Sc2Tc [I4/mmm, No. 139] was studied in r2SCAN, where its E_f equals -0.19 eV atom⁻¹. LiScPdPt [F-43m] was studied in PBEsol, where its E_f equals -0.84 eV atom⁻¹. Cs7S4I8 [C222] was studied in r²SCAN+rVV10, where its E_f equals -1.30 eV atom⁻¹. Within SCAN, PdAuGe2 [Pmn2_1, No. 31] is found to have an E_f of -0.26 eV atom⁻¹. Within r2SCAN, V2CP MAX phase [P63/mmc] is found to have an E_f of -0.78 eV atom⁻¹. LaCo3B2 [P6/mmm, No. 191] was studied in r2SCAN, where its E_f equals -0.27 eV atom⁻¹. ReCl4 (rhenium tetrachloride) [Pm-3m, No. 221] was studied in r2SCAN, where its E_f equals -0.14 eV atom⁻¹. Within r²SCAN+U+rVV10, Na2Mn5Cl12 [C2/m, No. 12] is found to have an E_f of -1.71 eV atom⁻¹. Measurements on LiAlH4 (P21/c) find a formation enthalpy of -119 kJ/mol. LiAlH4 [I41/a] was studied in r2SCAN, where its E_f equals -0.19 eV atom⁻¹. half-Heusler MgPdSb [F-43m] was studied in PBE, where its E_f equals -0.62 eV atom⁻¹. Experimentally, FeAsO4 (P21/c) has a formation enthalpy of -899 kJ/mol (298.15 K, calorimetry). Within r²SCAN+U, FeAsO4 (ferric arsenate) [Cmcm, No. 63] is found to have an E_f of -1.54 eV atom⁻¹. Within r2SCAN, W4B4C3 [P63/mmc] is found to have an E_f of -0.20 eV atom⁻¹. ZrNbC [R3m, No. 160] was studied in optB88-vdW (remark: doubtful: it includes the strain energy of another functional's geometry), where its E_f equals -0.60 eV atom⁻¹. Within r²SCAN+rVV10, Na3ScI2Br4 [P2_1/c, No. 14] is found to have an E_f of -1.70 eV atom⁻¹. WMoSe2S2 [P-6m2, No. 187] was studied in r²SCAN+D4, where its E_f equals -0.82 eV atom⁻¹. Within r2SCAN, Zr3C2N [I4/mmm, No. 139] is found to have an E_f of -1.36 eV atom⁻¹.